At the r²SCAN+D4 level, AuI2Br [P21/c] shows an average volume per atom of 36.6 A^3/atom.
As measured, C (Fd-3m) at ambient pressure has a volume of 5.67 Å³/atom (303 K, diffraction). According to non-SCC DFTB (tight binding), C [Fd3̄m, no. 227] (under an applied pressure of 5 GPa) has an average volume per atom of 5.6 A^3/atom.
At the MACE-MPA-0 (machine-learned potential) level, CsCl-type CuY shows an average volume per atom of 21.3 A^3/atom.